First-principles data

| Compound | Symmetry | System | Functional | Remark | ω_max(Γ) [cm⁻¹] | lab value |
|---|---|---|---|---|---|---|
| ordered AlP0.5As0.5 | R3m | in the Ga2PAs lattice | GGA-PBEsol | without LO-TO splitting | 424 | - |
| double perovskite Ba2YSbO6 | Fm-3m | - | r²SCAN+rVV10 | without LO-TO splitting | 770 | - |
| antifluorite Rb2Se | Fm-3m | - | GGA-PBEsol | without LO-TO splitting | 100 | - |
| C1 Mo1 W1 | I4_1md | - | PET-OMat-S (machine-learned potential) | without LO-TO splitting | 718 | - |
| Al1 Cu1 Ni1 | P3m1 | - | GGA-PBEsol | without LO-TO splitting | 347 | - |
| Ca4N2IBr | R-3m | - | r²SCAN | without LO-TO splitting | 485 | - |
| Cl2 Zn1 | Pna2_1 | - | r²SCAN+rVV10 | without LO-TO splitting | 315 | - |
| B2 In1 P3 | I-4m2 | - | GGA-PBEsol | without LO-TO splitting | 689 | - |
| scheelite-type KTcO4 | I41/a | - | GGA-PBEsol | without LO-TO splitting | 922 | - |
| chalcopyrite ZnSnAs2 | - | - | r²SCAN+rVV10 | without LO-TO splitting | 241 | - |
| rocksaline MgMoN2 | - | external pressure of 12 GPa | GGA-PBEsol | without LO-TO splitting | 820 | - |
| MgCdTe2 | P3m1 | - | PET-OMAD-S (machine-learned potential) | without LO-TO splitting | 262 | - |
| Cl4 Zr1 | I4_1/amd | - | r²SCAN+rVV10 | without LO-TO splitting | 354 | - |
| B1 P1 | Fmm2 | - | optB88-vdW | without LO-TO splitting | 946 | B1 P1 (zinc blende, F-43m): highest zone-centre phonon 794 cm⁻¹ (300 K, Raman scattering) |
| Al2 As1 Ga1 P2 | Cm | - | PET-OMat-S (machine-learned potential) | without LO-TO splitting | 429 | - |
| NbWO5(ClO2) | P-1 | - | r²SCAN+rVV10 | without LO-TO splitting | 979 | - |
| rock-salt NaCl | Fm-3m | (001)-plane biaxial strain: -0.75% | SevenNet-0+D3(BJ) (machine-learned potential) | without LO-TO splitting | 179 | NaCl (Fm-3m): highest zone-centre phonon 164 cm⁻¹ (film, far-infrared transmission) |
| Ba2SrF6 | Immm | - | HSE | without LO-TO splitting | 312 | - |
| rock-salt CaS | Fm-3m | - | DFT-LDA | without LO-TO splitting | 243 | highest zone-centre phonon 232 cm⁻¹ (infrared spectroscopy) |
| Al3 As1 P2 | P3m1 | - | PET-OMAD-S (machine-learned potential) | without LO-TO splitting | 429 | - |
| Ag3 C6 Ir1 N6 | Im-3m | - | r²SCAN | without LO-TO splitting | 2290 | - |
| NaCuO2 | C2/m | - | r²SCAN | without LO-TO splitting | 663 | - |
| rock-salt NaH | - | - | GGA-PBEsol | without LO-TO splitting | 528 | highest zone-centre phonon 500.3 cm⁻¹ (powder, zone-centre TO phonon) |
| marcasite-type RuAs2 | Pnnm | +2% biaxial strain in the (001) plane | GGA-PBEsol | without LO-TO splitting | 287 | - |